Simulation summary

Task: estimate the DFT-PBEsol result for OsSe₂ (Pnnm, No. 58).
Answer: volume 18.3 Å³ per atom
Experimentally, OsSe2 (Pa-3) has a volume of 17.52 Å³/atom (diffraction).

Q: What does DFT (r2SCAN) give for RbZn₂As₂H (I4mm, No. 107)?
A: The magnetic moment is 0.00 μB per atom.